First-principles data

formula & space group & system & experiment & theory & remark & result \\
\hline
AgNi2TeO6 & P1 & at 300 K & - & r2SCAN+U & - & intragranular κ_lat along the a axis (grain size 100 nm) 4.0 W/mK; κL ∥ b (within one 100 nm grain) 3.6 W/mK; phonon thermal conductivity in the c direction inside one 100 nm grain 3.7 W/mK \\
lead zinc telluride (PbZn4Te5) & Imm2 & - & - & r2SCAN meta-GGA & - & volume per atom 31.6 A^3/atom \\
GeRuS & Pmn21 & - & - & r2SCAN meta-GGA & - & strongest IR peak position 340 cm^-1; integrated molar absorption coefficient of the strongest IR band 307 km/mol; ΣI_IR 1413 km/mol; highest infrared-active longitudinal optical mode frequency 438 cm^-1 \\
zinc blende PbTe & - & - & PbTe (Fm-3m): volume = 33.60 Å³/atom (diffraction) & MACE-MPA-0 (machine-learned potential) & - & volume per atom 49.2 A^3/atom \\
Al8SnGe7O28 & P1 & - & - & HSE06 hybrid DFT & - & calculated Eg^SOC 5.28 eV; crystallographic density Dx 4.15 g/cm3; decomposition energy (negative if stable) 40 meV/atom \\
AsC2GaTa4 & P-6m2 & - & - & r2SCAN meta-GGA & - & elastic constant C11 352 GPa; elastic constant C12 110 GPa; elastic constant C13 173 GPa; elastic constant C33 333 GPa; elastic constant C44 174 GPa \\
tetragonal GeO2 & - & complex of an As-for-Ge substitution and a F-for-O substitution & - & r2SCAN meta-GGA & - & metastable (2+/1+) charge transition level above the VBM 1.88 eV; metastable (1+/0) charge transition level above the VBM 1.69 eV \\
Hf5Ge3/AlN(0001) metal-semiconductor junction & - & - & - & r2SCAN meta-GGA & - & interface energy 2.17 J/m^2 \\
H2O6P2Pa & P-3m1 & - & - & r2SCAN+rVV10 & - & density of states effective mass for electrons 8.9 m0; conduction-band effective DOS at 300 K 6.6e+20 cm⁻³; splitting between the lowest CB and the next like-spin CB 0.00 eV; energy offset to the CBM of the other spin channel 0.32 eV; m*_DOS,h 21 m0; effective density of states at the valence band edge at 300 K 2.4e+21 cm⁻³ \\
cesium rubidium copper antimonide (Cs4RbCuSb2) & R-3m & - & - & HSE06 hybrid DFT & - & calculated band gap 1.25 eV \\
intermetallic BaCaAu2Ag2 & P-3m1 & - & - & MS-B86bl & - & E_form -0.53 eV/atom \\
HfSeTe & P3m1 & at 3 GPa & - & r2SCAN+D3(BJ) & - & dilatation ΔV/V -7.988 % \\
Nb4CN & P-3m1 & - & - & DFT (PBEsol) & - & lowest zone-center optical phonon frequency (negative if imaginary) 80.26 cm^-1; 300 K lattice-scattering resistivity in the basal plane 22.80 μΩ·cm; ρph(300 K) along c 19.71 μΩ·cm; λe-ph 0.444; electron MFP at 300 K 6.180 nm \\
beta-N4Si3 & P6_3/m & complex of a Si antisite on the N site and O at an interstitial site & - & HSE06 hybrid DFT & Si_N–O_i(+1) can rearrange into a lower defect; the host may rearrange around Si_N–O_i(+1); Si_N–O_i can rearrange into a lower defect & (1+/1-) charge transition level above the VBM 2.29 eV; (1+/1-) charge transition level below the CBM 3.49 eV \\
manganese beryllium boride (MnBeB3) & P2_1/m & - & - & r2SCAN meta-GGA & - & E_form -0.13 eV/atom \\
Ru3CoAl4 & I4/mmm & - & - & vdW-DF3-opt1 & - & calculated band gap 0.00 eV \\
calcium copper gold arsenide (Ca2CuAuAs2) & P-6m2 & - & - & r2SCAN meta-GGA & - & elastic constant C11 160 GPa; elastic constant C12 74.9 GPa; elastic constant C13 27.6 GPa; elastic constant C33 86.2 GPa; elastic constant C44 29.7 GPa \\
S2Se2TiW & P-6m2 & - & - & rev-vdW-DF2 & - & electronic density of states near the Fermi level (within about 0.2 eV) 0.447 states/eV per atom \\
Cs3KAu2As2 & Pm & - & - & HSE06 hybrid DFT & - & calculated band gap 1.38 eV \\
calcium palladium platinum antimonide (Ca2Pd3PtSb4) & P-4m2 & - & - & r2SCAN meta-GGA & - & Sb 5p orbital occupancy per atom 3.7; occupied Sb 5p band centre relative to EF -3.61 eV \\
Ag3PdF7 & Cm & - & - & r2SCAN meta-GGA & - & cv at 298 K 0.430 J/(g K) \\
hafnium oxide (HfO2) & - & vacancy-mediated Hf self-diffusion, monoclinic, net charge -4 & - & RPA+ on r2SCAN's orbitals & not checked against measurements & migration energy for a single jump over the second-shortest distance (3.42 Å) 3.11 eV \\
V3Rh on AlGaN2(10-10) & - & - & - & r2SCAN meta-GGA & - & interface energy 2.02 J/m^2 \\
cadmium phosphide (CdP2) & I4_122 & Se-for-P substitution, in the growth that favours it most & - & r2SCAN with HSE06 band edges & - & formation energy at the VBM for charge state +1 0.57 eV; formation energy at the VBM for charge state 0 1.91 eV; formation energy at the VBM for charge state -1 3.70 eV \\